Calculated properties

* HfNi2Si2 (space group I4/mmm): PET-OMAD-S (machine-learned potential) shear modulus (VRH average) 68.71 GPa, Hill-averaged Young's modulus 182.3 GPa, elastic tensor component C11 242.4 GPa, elastic tensor component C12 125.0 GPa, elastic tensor component C13 148.8 GPa, elastic tensor component C33 254.5 GPa
* rhombohedral As2 C1 Ca1 (space group R3̄m): PET-OMat-S (machine-learned potential) shear modulus (VRH average) 4.71 GPa, Hill-averaged Young's modulus 13.33 GPa, elastic tensor component C11 30.54 GPa, elastic tensor component C12 19.87 GPa, elastic tensor component C13 21.51 GPa, elastic tensor component C33 64.75 GPa
* rhombohedral Cd1 Pb1 Se2 (space group R3̄m): PBEsol shear modulus (VRH average) 24.69 GPa, Hill-averaged Young's modulus 65.45 GPa, elastic tensor component C11 93.96 GPa, elastic tensor component C12 45.82 GPa, elastic tensor component C13 49.00 GPa
* B2 W₀.₅Mo₀.₅: EAM (force field) shear modulus (VRH average) 137.4 GPa, Hill-averaged Young's modulus 356.9 GPa, elastic tensor component C11 488.1 GPa, elastic tensor component C12 199.1 GPa, elastic tensor component C44 132.9 GPa, Poisson's ratio (Hill) 0.299
* hexagonal Ca1 Ge1 H1 Sc1 (space group P6̄m2): PET-OMAD-S (machine-learned potential) shear modulus (VRH average) 25.69 GPa, Hill-averaged Young's modulus 66.87 GPa, Poisson's ratio (Hill) 0.301, longitudinal wave velocity of the polycrystalline aggregate 5.070 km/s, speed of sound (shear waves, polycrystal) 2.704 km/s, elastic-constant Debye temperature T_D 338.6 K
* tetragonal Al2 Co4 Nb1 Ti1 (space group P4/mmm): PET-OMat-S (machine-learned potential) shear modulus (VRH average) 108.3 GPa, Hill-averaged Young's modulus 270.5 GPa, elastic tensor component C11 325.1 GPa, elastic tensor component C12 103.7 GPa, elastic tensor component C13 108.7 GPa, elastic tensor component C33 319.6 GPa
* PbTiS3 (space group P4mm): PBEsol shear modulus (VRH average) 13.53 GPa, Hill-averaged Young's modulus 35.73 GPa, elastic tensor component C11 82.44 GPa, elastic tensor component C12 47.10 GPa, elastic tensor component C13 29.16 GPa, elastic tensor component C33 23.22 GPa
* cubic ordered Na₁.₇₅Li₀.₂₅Se (space group P4̄3m): PET-OMat-S (machine-learned potential) shear modulus (VRH average) 13.26 GPa, Hill-averaged Young's modulus 33.67 GPa, maximum phonon frequency at Γ (simulation cell) 247.2 cm^-1, energy of mixing ΔE_mix (reference states: Li₂Se and Na₂Se, both in space group Fm3̄m) 19.36 meV atom⁻¹, Poisson's ratio (Hill) 0.270, longitudinal wave velocity of the polycrystalline aggregate 4.023 km/s
* rhombohedral Pb1 S1 Se1 Sn1 (space group R3m): PET-OMAD-S (machine-learned potential) shear modulus (VRH average) 24.60 GPa, Hill-averaged Young's modulus 63.84 GPa, elastic tensor component C11 85.32 GPa, elastic tensor component C12 29.90 GPa, elastic tensor component C13 44.01 GPa, elastic tensor component C33 67.31 GPa
* cubic GaP: PBEsol shear modulus (VRH average) 53.16 GPa, Hill-averaged Young's modulus 132.1 GPa, elastic tensor component C11 135.0 GPa, elastic tensor component C12 60.71 GPa, elastic tensor component C44 67.59 GPa, maximum phonon frequency at Γ (simulation cell) 359.3 cm^-1; vs lab value: shear modulus 55.3 GPa (isotropic average of measured elastic constants), Young's modulus 142 GPa, C11 141.2 GPa (cubic ZnS structure), C12 62.03 GPa, C44 71.6 GPa (cubic, single crystal, 298 K)
* rock-salt RbI (space group Fm-3m): LDA shear modulus (VRH average) 6.28 GPa, Hill-averaged Young's modulus 16.52 GPa, elastic tensor component C11 38.00 GPa, elastic tensor component C12 3.19 GPa, elastic tensor component C44 2.65 GPa; vs lab value: shear modulus 4.9 GPa (polycrystal, 298 K), Young's modulus 13 GPa (polycrystal, 298 K), C11 25.56 GPa (cubic, single crystal, 300 K), C12 3.75 GPa (rock salt, single crystal), C44 2.79 GPa (NaCl type, single crystal, 298 K)
* orthorhombic Hf1 Pt1 Si1 (space group Pnma): PBEsol shear modulus (VRH average) 111.4 GPa, Hill-averaged Young's modulus 283.9 GPa, Poisson's ratio (Hill) 0.274, longitudinal wave velocity of the polycrystalline aggregate 5.037 km/s, speed of sound (shear waves, polycrystal) 2.809 km/s, elastic-constant Debye temperature T_D 371.5 K
* tetragonal Ag1 Se2 Tl1 (space group I4̄2d): PET-OMAD-S (machine-learned potential) shear modulus (VRH average) 14.08 GPa, Hill-averaged Young's modulus 38.47 GPa, elastic tensor component C11 57.74 GPa, elastic tensor component C12 42.43 GPa, elastic tensor component C13 42.79 GPa, elastic tensor component C33 59.10 GPa
* rock-salt NaH: PBE shear modulus (VRH average) 19.68 GPa, Hill-averaged Young's modulus 46.21 GPa, elastic tensor component C11 44.78 GPa, elastic tensor component C12 13.09 GPa, elastic tensor component C44 22.74 GPa
* trigonal C2 Cr3 N4 Ti3 (space group P3m1): MACE-MPA-0 (machine-learned potential) shear modulus (VRH average) 122.4 GPa, Hill-averaged Young's modulus 310.4 GPa, elastic tensor component C11 364.5 GPa, elastic tensor component C12 128.9 GPa, elastic tensor component C13 156.8 GPa, elastic tensor component C33 394.6 GPa
* trigonal ordered Mg₀.₅Zn₀.₅O (space group P3m1), +2% biaxial strain parallel to (0001): PBEsol shear modulus (VRH average) 39.85 GPa, Hill-averaged Young's modulus 107.5 GPa, elastic tensor component C11 191.4 GPa, elastic tensor component C12 106.0 GPa, elastic tensor component C13 98.12 GPa
* Zr2NbSiN2 (space group Cm): PET-MAD-S 1.6 (machine-learned potential) shear modulus (VRH average) 44.36 GPa, Hill-averaged Young's modulus 118.3 GPa, maximum phonon frequency at Γ (simulation cell) 719.6 cm^-1
* cubic Ta1 W7 (space group Im3̄m): PET-OMAD-S (machine-learned potential) shear modulus (VRH average) 111.8 GPa, Hill-averaged Young's modulus 296.0 GPa, elastic tensor component C11 420.6 GPa, elastic tensor component C12 209.3 GPa, elastic tensor component C44 116.2 GPa, maximum phonon frequency at Γ (simulation cell) 214.4 cm^-1
* B2AsSb (space group P-4m2), +3% biaxial strain in the (100) plane: PBEsol shear modulus (VRH average) 94.74 GPa, Hill-averaged Young's modulus 213.6 GPa, energy difference ΔE with respect to the unstrained lattice 24.89 meV atom⁻¹, average in-plane stress (tensile positive) 8.118 GPa, Poisson's ratio (Hill) 0.127
* zinc-blende BeS (space group F-43m): PET-OMAD-S (machine-learned potential) shear modulus (VRH average) 62.56 GPa, Hill-averaged Young's modulus 153.2 GPa, elastic tensor component C11 151.2 GPa, elastic tensor component C12 63.20 GPa, elastic tensor component C44 79.22 GPa, maximum phonon frequency at Γ (simulation cell) 645.0 cm^-1
* rock-salt CsCl (space group Fm3̄m): LDA shear modulus (VRH average) 7.49 GPa, Hill-averaged Young's modulus 19.93 GPa, elastic tensor component C11 47.11 GPa, elastic tensor component C12 5.84 GPa, elastic tensor component C44 3.19 GPa; vs lab value: CsCl (cubic, Pm-3m): shear modulus 10 GPa (293 K, polycrystal average from single-crystal data), Young's modulus 25 GPa (293 K, polycrystal average from single-crystal data)
* KAlTi2O6 (space group Pmm2): SevenNet-0 (machine-learned potential) (remark: doubtful: it relaxed to a cell whose proportions differ from the given one's by over 8%) shear modulus (VRH average) 25.35 GPa, Hill-averaged Young's modulus 62.09 GPa, Poisson's ratio (Hill) 0.225, longitudinal wave velocity of the polycrystalline aggregate 4.958 km/s, speed of sound (shear waves, polycrystal) 2.954 km/s, elastic-constant Debye temperature T_D 397.1 K
* Rb3KCl4 (space group Pm-3m): PET-OMAD-S (machine-learned potential) shear modulus (VRH average) 8.70 GPa, Hill-averaged Young's modulus 22.25 GPa, maximum phonon frequency at Γ (simulation cell) 128.8 cm^-1, energy of mixing ΔE_mix (reference states: KCl and RbCl, both in space group Fm3̄m) 5.864 meV atom⁻¹, Poisson's ratio (Hill) 0.278, longitudinal wave velocity of the polycrystalline aggregate 3.256 km/s; vs lab value: K0.25Rb0.75Cl (alloy, rock salt, Fm-3m): shear modulus 7.92 GPa (300 K, Hill average from single-crystal stiffnesses, resonance), Poisson's ratio 0.293 (300 K, Hill average from single-crystal stiffnesses, resonance), longitudinal speed of sound 3.203 km/s (300 K, Hill average from single-crystal stiffnesses, resonance)
* trigonal Br1 Cl1 Cu1 Li1 (space group P3m1): PET-MAD-S 1.6 (machine-learned potential) shear modulus (VRH average) 9.80 GPa, Hill-averaged Young's modulus 27.07 GPa, elastic tensor component C11 54.01 GPa, elastic tensor component C12 34.84 GPa, elastic tensor component C13 26.20 GPa, elastic tensor component C33 57.73 GPa
* tetragonal As1 Lu2 O8 V1 (space group I4̄m2): PET-OMAD-S (machine-learned potential) shear modulus (VRH average) 53.13 GPa, Hill-averaged Young's modulus 137.1 GPa, maximum phonon frequency at Γ (simulation cell) 848.8 cm^-1, energy of mixing ΔE_mix (reference states: LuVO₄ and LuAsO₄, both in space group I41/amd) -1.918 meV atom⁻¹, Poisson's ratio (Hill) 0.291, longitudinal wave velocity of the polycrystalline aggregate 5.285 km/s
* Sr2PdO3 (space group Immm): PBEsol shear modulus (VRH average) 62.81 GPa, Hill-averaged Young's modulus 158.4 GPa, Poisson's ratio (Hill) 0.261, longitudinal wave velocity of the polycrystalline aggregate 5.615 km/s, speed of sound (shear waves, polycrystal) 3.193 km/s
* cubic ordered Sn₀.₅Ge₀.₅ (space group F4̄3m): PET-OMAD-S (machine-learned potential) shear modulus (VRH average) 24.99 GPa, Hill-averaged Young's modulus 64.09 GPa, elastic tensor component C11 71.87 GPa, elastic tensor component C12 37.76 GPa, elastic tensor component C44 32.28 GPa, Poisson's ratio (Hill) 0.283
* zinc-blende CdTe (space group F4̄3m): PET-OMAD-S (machine-learned potential) shear modulus (VRH average) 13.58 GPa, Hill-averaged Young's modulus 36.66 GPa, elastic tensor component C11 51.54 GPa, elastic tensor component C12 35.43 GPa, elastic tensor component C44 19.25 GPa, Poisson's ratio (Hill) 0.350; vs lab value: shear modulus 14.2 GPa, Young's modulus 37.3 GPa, C11 53.8 GPa (293 K), C12 36.5 GPa (zinc blende), C44 19.94 GPa (zincblende, 298 K), Poisson's ratio 0.4
* TaSiAs (space group P4/nmm): PET-OMAD-S (machine-learned potential) shear modulus (VRH average) 94.72 GPa, Hill-averaged Young's modulus 237.9 GPa, elastic tensor component C11 242.2 GPa, elastic tensor component C12 125.4 GPa, elastic tensor component C13 104.5 GPa, elastic tensor component C33 311.1 GPa
* tetragonal Cu1 O2 Zn1 (space group P4̄m2): SevenNet-l3i5 (machine-learned potential) shear modulus (VRH average) 18.44 GPa, Hill-averaged Young's modulus 52.75 GPa, elastic tensor component C11 161.8 GPa, elastic tensor component C12 100.5 GPa, elastic tensor component C13 121.5 GPa, elastic tensor component C33 130.9 GPa
* L12 Pd₃Pt, in the unit cell of Pd₃Fe: MACE-MPA-0 (machine-learned potential) shear modulus (VRH average) 68.81 GPa, Hill-averaged Young's modulus 187.1 GPa, elastic tensor component C11 270.8 GPa, elastic tensor component C12 198.0 GPa, elastic tensor component C44 105.2 GPa, Poisson's ratio (Hill) 0.360
* cubic La1 Na1 O6 Sn2 (space group Fm3̄m), P = 12 GPa: PET-MAD-S 1.6 (machine-learned potential) shear modulus (VRH average) 110.1 GPa, Hill-averaged Young's modulus 284.0 GPa, elastic tensor component C11 429.4 GPa, elastic tensor component C12 123.3 GPa, elastic tensor component C44 88.06 GPa